First-principles data

With GGA-PBEsol, we obtain for anti-CdI2-type Ta₂C ((11-20) in-plane biaxial strain of -0.8%) a volume per atom of 13 Å³ per atom. When unstrained Ta2C (P-3m1) is measured, the volume is 13.77 Å³/atom (293 K, diffraction). Calculations on a (001)-oriented DyCuSb₂ surface (space group P4/nmm) (outermost layer half a plane of Sb, subsurface Dy) with r²SCAN yield a direction-averaged surface stress (tensile positive) of 0.3 N/m.